First-principles data

Formula  Symmetry  Case  experiment  Method  Remark  Result
BaPt2As2  P4/mmm  -  -  DFT-r2SCAN  the magnetic order is undecided  maximum local magnetic moment 0.14 μB; net magnetization 0.04 T; unsigned degree of spin polarisation at EF 12 %; lowest energy among non-FM spin configurations, referenced to FM 2 meV per magnetic atom
rutile NiF2  -  -  density 4.7 g/cm³ (298 K), cohesive energy 4.26 eV per atom (heats of formation)  DFT-r2SCAN  -  ρ_calc 4.84 g/cm³; energy relative to competing phases -521 meV atom⁻¹; E_coh 4.39 eV atom⁻¹
Mn2MgSr2Sb2O2  No. 139  double counting: following, kelvin: 600  -  PBEsol+DMFT at 600 K, paramagnetic  -  PM-phase electronic gap within DMFT 1.0 eV; largest screened local moment along one axis from paramagnetic DMFT 4.6 μB; largest equal-time local moment along one axis in DMFT 4.66 μB
ZnRbSb  No. 129  -  -  DFT-r2SCAN  -  ρ_calc 4.85 g/cm³; energy relative to competing phases 64 meV atom⁻¹; E_coh 2.04 eV atom⁻¹; electronic density of states at the Fermi level N(EF) 0.147 per eV per atom
Pt2GdBa  No. 59  -  -  DFT-r2SCAN  the magnetic order is undecided  net magnetization 0.80 T; unsigned degree of spin polarisation at EF 4 %; lowest energy among non-FM spin configurations, referenced to FM 1 meV per magnetic atom
Au2AgRbTe2  No. 12  -  -  r²SCAN, of the electrons alone  -  optical birefringence 0.329; real part of the refractive index 2.549
Mg4H2O5  No. 164  2D slab, 2 layers thick  -  PBE+D3(BJ)  -  cleavage energy 0.75 J/m2
NiSi2  Fm-3m  at 4 GPa  -  DFT-PBE  -  lowest zone-center optical phonon frequency (negative if imaginary) 316.9 1/cm
Hf(HPO3)2  P-3  -  -  DFT-HSE06  -  theoretical Eg (direct) 7.02 eV
Ga  Cmce  at 20 GPa  -  DFT-PBE  -  lowest zone-center optical phonon frequency (negative if imaginary) 98.67 1/cm
rhombohedral Bi  No. 166  -  -  r²SCAN+rVV10  -  ΔHf 0.00 eV atom⁻¹
WMoO4  Cm  -  -  PBE+D3(BJ)  -  static relative permittivity 11.0
Be4MoY2S  No. 166  -  -  DFT-r2SCAN  -  cell volume per atom 15.2 A^3/atom
low-temperature covellite (CuS)  -  -  -  DFT-PBE  -  total magnetic moment per atom 0.00 μB per atom
AgRbO  No. 139  temperature: 300  -  Boltzmann equation in PET-MAD, on a structure that the potential relaxed and DFT didn't  -  coherence fraction κC/κL at 300 K (MLIP, BTE) 9 %; 4-phonon scattering normalised by total scattering for heat-transporting modes at 300 K (phonon Boltzmann equation, MLFF) 10 %; phonon MFP at 50% of cumulative κL at 300 K from the Boltzmann transport equation with an MLIP 16.8 nm
CsSnBrCl2  P21/c  -  CsSnBrCl2 (alloy, Pm-3m): band gap 2.42 eV (diffuse reflectance)  DFT-HSE06  -  theoretical Eg (direct) 2.89 eV; theoretical Eg (with SOC) 2.84 eV
Sr2NaSbS4  No. 8  -  -  DFT-r2SCAN  -  r2SCAN high-frequency relative permittivity 5.14
Cd2CeO2F4  No. 164  -  -  DFT-HSE06  -  theoretical Eg 3.91 eV
CsCl-type CsBr  Pm-3m  at 8 GPa  -  r²SCAN+D3(BJ)  -  me* 0.45 m₀
HgTlOF3  No. 129  -  -  DFT-PBE  -  theoretical Eg 0.00 eV
SrLi4Ge2O7  No. 9  -  -  DFT-r2SCAN  -  static relative permittivity 8.3
Al6TiTa  No. 65  -  -  PET-OMAD-S (machine-learned potential)  -  bulk modulus B 113 GPa
CsPd5CdS2  P4/mmm  wavelength: 633, thickness: 10  -  DFT-PBEsol  -  lowest principal plasma energy 1.52 eV; R at 633 nm 59 %; localised surface plasmon Q factor (−ε1/ε2) for 633 nm light 0.19; perceptual lightness L* 82; CIE a* -4; colour coordinate b* 14
Fe2TiNa4As4  No. 121  -  -  r²SCAN+rVV10  -  theoretical Eg (direct) 0.44 eV
ThRu2P2  P-3m1  -  -  DFT-PBEsol  -  cell volume per atom 17.6 A^3/atom
alpha-Ta2C  P-3m1  -  -  DFT-PBEsol  -  isochoric thermal pressure coefficient γV at 300 K calculated with PBEsol 3.41 MPa/K; absolute value of the average CLTE at 300 K, calculated with PBEsol 4.2 10⁻⁶/K
monoclinic Nb2SrO6  -  -  -  DFT-r2SCAN  -  total magnetic moment per atom 0.00 μB per atom
LuAsO3  No. 167  -  -  DFT-PBEsol  -  ΔHf -2.07 eV atom⁻¹
MoWCSi  No. 156  -  -  DFT-PBEsol  -  ΔHf -0.12 eV atom⁻¹
Zr2PbBaO6  No. 25  -  -  DFT-PBEsol  -  ΔHf -2.97 eV atom⁻¹
MoLiCs2Cl6  No. 44  double counting: following, kelvin: 600  -  PBEsol+DMFT at 600 K, paramagnetic  -  PM-phase electronic gap within DMFT 0.9 eV; largest screened local moment along one axis from paramagnetic DMFT 2.7 μB; largest equal-time local moment along one axis in DMFT 2.93 μB
AlZn3(110)  No. 139  -  -  r²SCAN+rVV10  -  surface energy 0.93 J/m2